Computed values

At the r2SCAN+rVV10 level, Bi2Sb2S3 [R-3m] (for T = 300 K) shows a wavenumber below which vibrational modes carry 50% of the heat current of 44 cm⁻¹ and a wavenumber below which vibrational modes carry 90% of the heat current of 133 cm⁻¹. At the HSE level, rubidium selenide [Fdd2] shows a mean atomic volume of 42.1 Å^3/atom. Experiment gives Rb2Se (Fm-3m) a volume of 42.97 Å³/atom (diffraction). At the HSE level, zinc replacing tin in rutile tin dioxide [P42/mnm] (remark: shallow levels aren't counted) shows a lowest stable net charge of -2 e. According to r2SCAN+rVV10, MnAgNaTe2 [P3m1] has a magnetization M of 0.00 μ_B/atom. According to r2SCAN+rVV10, SnPu3Rb4Te8 [R-3m] has a magnetization M of 0.88 μ_B/atom. At the r²SCAN level, copper replacing aluminum (site 2 of 5) in Al7Co [P2/m] (on 1 of 28 sublattice sites) shows an energy of substitution of -0.21 eV. According to r²SCAN, IrLaSi [P21/c] has a Drude plasma energy ħΩ_p of 2.28 eV, a Fermi-surface rms average of vF of 3.51 ×10⁵ m/s, a figure of merit ρ0λ of 35.1 ×10⁻¹⁶ Ω m², a lowest free-carrier plasma energy of 2.04 eV, a maximum plasma frequency of 2.59 eV and a resistivity–mean free path product along the best axis of 27.8 ×10⁻¹⁶ Ω m². At the r2SCAN+rVV10 with HSE06 band edges level, a tin dioxide (100) (P42/mnm)/calcium scandate (001) (Pnma) heterostructure shows a ΔEv (SnO2 relative to CaSc2O4) of -1.26 eV and a ΔEc (SnO2 relative to CaSc2O4) of -3.60 eV. According to GGA-PBEsol, CuCo2Mo [I4/mmm] (remark: without LO-TO splitting) has a highest-frequency Γ mode without LO–TO splitting of 249 cm⁻¹. At the r²SCAN level, a-Fe55B19P18Zr8 (remark: a learned potential made the glass; this method failed its lab check) shows a phonon contribution to the thermal conductivity at 300 K of 0.70 W/m-K. At the r²SCAN level, a pair made of an interstitial hydrogen atom and sulfur replacing arsenic in ZB gallium arsenide shows a metastable (+2/+1) defect level above the top of the valence band of 0.52 eV. According to r²SCAN, SnPbTeO6 [P-31c] has a mean atomic volume of 14.8 Å^3/atom. According to optB88-vdW, Pb substituting for Zr (site 1 of 4) in HfZr4MoN6 [P3m1] (1 in 16) (remark: doubtful: it includes the strain energy of another functional's geometry) has an energy of substitution of 5.83 eV. According to r²SCAN, ZnPt2MgSr [I-4m2] has a λ at the reflectance dip of 670 nm and a reflectivity at the dip of 46 %. At the r2SCAN+rVV10 level, amorphous Al70Zr12Ba11Si7 oxide (remark: a learned potential made the glass) shows a Cahill–Pohl κ_min at 300 K of 1.1 W/m-K, a Cahill–Pohl κ_min in the high-temperature limit of 1.4 W/m-K, a vL of 6.39 km s⁻¹ and a transverse sound velocity vt of 3.46 km s⁻¹. According to r²SCAN, Ag9Mg3Y2 [C222] has a formation energy from the elements of -0.22 eV/atom. According to HISS+SOC, TiMo [Pmmn] has a mean atomic volume of 15.9 Å^3/atom. At the r²SCAN level, Rh3HfB [Pm-3m] shows a mean atomic volume of 13.8 Å^3/atom. According to r2SCAN+rVV10 with HSE06 band edges, fluorine replacing sulfur in ordered Hf0.75Zr0.25S2 [R-3m] (18h site at (0.17, 0.83, 0.09), under the most favorable growth conditions for the defect) has a defect formation energy E^f for a mid-gap Fermi level of 0.26 eV. At the r²SCAN level, a (100)-oriented surface of AgCu4U [F-43m] (terminated by half a layer of Ag over 2 Cu) shows an Ag surface-atom displacement along the outward normal, referenced to the slab center of -0.23 Å. According to r²SCAN, Al2Ni2Y [I4/mmm] has a Drude plasma energy ħΩ_p of 5.04 eV, a Fermi-surface rms average of vF of 4.70 ×10⁵ m/s, a figure of merit ρ0λ of 9.84 ×10⁻¹⁶ Ω m², a lowest free-carrier plasma energy of 4.54 eV, a maximum plasma frequency of 5.27 eV and a resistivity–mean free path product along the best axis of 8.72 ×10⁻¹⁶ Ω m². According to r2SCAN+rVV10, chalcopyrite SnBeAs2 has an aa component of the lattice thermal conductivity tensor at 300 K (BTE with r2SCAN force constants) of 26.34 W/m-K, a κL along b at 300 K (r2SCAN, phonon BTE) of 26.34 W/m-K, a lattice thermal conductivity κL in the c direction at 300 K from the phonon BTE with the r2SCAN functional of 23.02 W/m-K, a Λ50 at 300 K (phonon BTE, r2SCAN) of 241.8 nm, an average lattice thermal conductivity κL at 300 K without isotope scattering (Boltzmann transport equation, r2SCAN) of 26.94 W/m-K and a relative weight of four-phonon processes in the scattering of heat-conducting phonons at 300 K (r2SCAN Boltzmann transport) of 8.0 %. According to r2SCAN+rVV10, Ac2SiBr2 [P-3m1] has a band-gap shift per unit pressure of -46.4 meV/GPa, a calculated hydrostatic deformation potential of the gap (dE_g/dlnV) of 0.99 eV, a calculated direct-gap volume deformation potential aV of 0.91 eV and a bulk modulus of elasticity of 21.3 GPa. At the optB86b-vdW level, Zn2HgS2Te [I-4m2] shows an orientationally averaged effective hole mass (harmonic average) of 0.123 mₑ.